According to r²SCAN+U, K3Ni2O4 [P2_1/m, no. 11] has a b-axis hole effective mass of 2.6 m_0, a hole effective mass at 9° from the normal to the bc plane of 6.0 m_0 and a hole effective mass at 9 degrees from the crystallographic c direction of 31 m_0.
According to HSE06, ZnGe(SO4)3 [R3c] has an electronic part of the relative permittivity (εel) of 2.59, a refractive index n of 1.61, an optical anisotropy Δn of 0.010, an optical reflectivity at photon energies below Eg of 0.054 and an electronic polarisability of 17.5 Å³ per formula unit.
According to mTASK, Pb2SnSTeSe [Cmcm, no. 63] has a calculated band gap of 1.05 eV.
At the HSE06 level, Sc2NiGa [P4/mmm] shows an incompressibility of 97 GPa.
At the r2SCAN level, CaAu2In [P6_3/mmc, no. 194] shows a Fermi-level DOS projected onto Ca 3d orbitals (per eV per Ca atom) of 0.29, a Fermi-level DOS projected onto Au 5d orbitals (per eV per Au atom) of 0.058, a Fermi-level DOS projected onto In 5s orbitals (per eV per In atom) of 0.057 and a Fermi-level DOS projected onto In 5p orbitals (per eV per In atom) of 0.66.
At the r²SCANh level, LiBiZn14Ge16O48 [R3, no. 146] (spin-unpolarized) shows a density of 6.39 g/cm³.
According to r2SCAN, CeCu2NpO2Se2 [P4mm] has an atomisation energy per atom of 5.43 eV/atom and a density of 8.26 g/cm³.
According to a hybrid's calculation of manganese's light (HSE06 ΔSCF on r²SCAN+U's structure, scaled to measurement), AgZn2F5 [Cmcm, no. 63] has a Mn²⁺ photoluminescence (PL) energy of 2.18 eV.
At the r²SCAN with spin–orbit coupling level, AgCuIn2Se4 [I-4] (remark: The undoped crystal's own electrons and holes change the coefficient by 10 μV/K or more up to 10¹⁸ per cm³ at 300 K, up to 10¹⁹ at 600 K and up to 10²⁰ at 900 K, and the second set's often at heavier doping and lower temperature too. Those values, of which some even have their sign reversed, hang on the gap, and on giving electrons and holes the same relaxation time. r2SCAN usually makes a gap too narrow. HSE06 gives these bands a gap of 0.77 eV) shows a σaa/τ at zero doping and T = 300 K of 0.12 ×10¹⁸ per Ω m s, a σaa/τ at zero doping and T = 600 K of 0.79 ×10¹⁸ per Ω m s, a σaa/τ at zero doping and T = 900 K of 1.9 ×10¹⁸ per Ω m s, a σcc/τ at zero doping and T = 300 K of 0.13 ×10¹⁸ per Ω m s, a σcc/τ at zero doping and T = 600 K of 0.82 ×10¹⁸ per Ω m s and a σcc/τ at zero doping and T = 900 K of 2.0 ×10¹⁸ per Ω m s.
At the r²SCAN+rVV10 level, YAgBi2 [P4/nmm, no. 129] shows a CIELAB lightness of 78, a CIELAB a* (+ red, − green) of 2, a b* (CIELAB color) of -2 and a chroma C* of 2.
At the r²SCAN with HSE06 band edges level, an iridium vacancy defect (Vac_Ir) in IrPS [P2_13, no. 198] (remark: further charges may be stable) shows a full width at half maximum of the emission band at 300 K for hole capture at charge -1 of 0.23 eV.
At the r2SCAN level, the (001) surface of TiMoN2 [P4/mmm] (ending in TiN over MoN and, on the other side, ending in MoN over TiN) shows a mean tensile surface stress averaged over in-plane directions of 6.8 N/m.